{"formula": "TiNiZnO₄", "sg": "Imma, no. 74", "xc": "r²SCAN+U", "electron density of states mass [m_e]": 1.3, "effective density of conduction states at 300 K [per cm³]": 3.6e+19, "distance to the next conduction band of its spin [eV]": 0.05, "hole mass [m_e]": 2.7, "hole density of states mass [m_e]": 4.9, "effective density of valence states at 300 K [per cm³]": 2.7e+20}
{"formula": "Rh₂NiScB₂", "sg": "Cccm, no. 66", "xc": "PET-OMat-S (machine-learned potential)", "elastic Debye temperature [K]": 538.0}
{"formula": "MnAl2TiO6", "sg": "R3", "xc": "r²SCAN+U and HSE06", "static dielectric constant": 15.4}
{"formula": "HfCuYS₄", "sg": "Imma, no. 74", "xc": "r²SCAN + SOC", "remark": "The undoped crystal's own electrons and holes change the coefficient by 10 μV/K or more up to 10¹⁹ per cm³ at 600 K and up to 10²⁰ at 900 K, and the second set's often at heavier doping and lower temperature too. Those values, of which some even have their sign reversed, hang on the gap, and on giving electrons and holes the same relaxation time. r2SCAN usually makes a gap too narrow. HSE06 gives these bands a gap of 0.99 eV", "undoped conductivity over relaxation time (300 K) [×10¹⁸ per Ω m s]": 0.0060, "undoped conductivity over relaxation time (600 K) [×10¹⁸ per Ω m s]": 0.22, "undoped conductivity over relaxation time (900 K) [×10¹⁸ per Ω m s]": 0.98}
{"formula": "AlYTe₃", "sg": "Ama2, no. 40", "xc": "r²SCAN+rVV10 shifted to the HSE06 gap", "refractive index at 589 nm (along a)": 3.19, "refractive index at 589 nm (along b)": 2.88, "refractive index at 589 nm (along c)": 3.19}
{"formula": "CeKF₄", "sg": "Pnma, no. 62", "xc": "r²SCAN+U", "elastic constant (C11) [GPa]": 102, "elastic constant (C12) [GPa]": 49.3, "elastic constant (C13) [GPa]": 45.6, "elastic constant (C22) [GPa]": 129, "elastic constant (C23) [GPa]": 35.9, "elastic constant (C33) [GPa]": 76.9}
{"formula": "La2Pd4AlGe3", "sg": "P-4m2", "xc": "r2SCAN", "volume [Å³ per atom]": 19.4}
{"formula": "C", "sg": "C2/m", "case": "-1% uniaxial strain along [100]", "xc": "MACE-MPA-0 (machine-learned potential)", "volume [Å³ per atom]": 6.1, "expt.": "unstrained C (Fd-3m): volume 5.67 Å³/atom (293 K, diffraction)"}
{"formula": "Sn₂Pd₁₃", "sg": "P1̄, no. 2", "xc": "r2SCAN", "volume [Å³ per atom]": 15.5}
{"formula": "chalcopyrite MgSiP2", "sg": "I-42d", "xc": "r2SCAN", "hole mass (harmonic mean over directions) [m_e]": 0.370, "median energy of the optical transitions [eV]": 5.016}
{"formula": "orthorhombic strontium bismuth titanate", "xc": "r2SCAN", "field gradient Vzz (Sr) [×10²¹ V/m²]": 2.38, "field gradient's asymmetry (Sr)": 0.85, "quadrupole coupling size (Sr) [MHz]": 17.6, "highest NQR line (Sr) [MHz]": 2.75}
{"formula": "GaPd₂Sc₃", "sg": "P4/mmm, no. 123", "xc": "r2SCAN", "unscreened plasma energy of free electrons [eV]": 4.89, "least unscreened plasma energy over polarisations [eV]": 3.94, "lowest plasmon [eV]": 12.36, "plasmonic quality −ε1/ε2 at 633 nm": 0.27, "sunlight absorbed by an opaque piece [%]": 43, "daylight through a 10 nm film [%]": 39}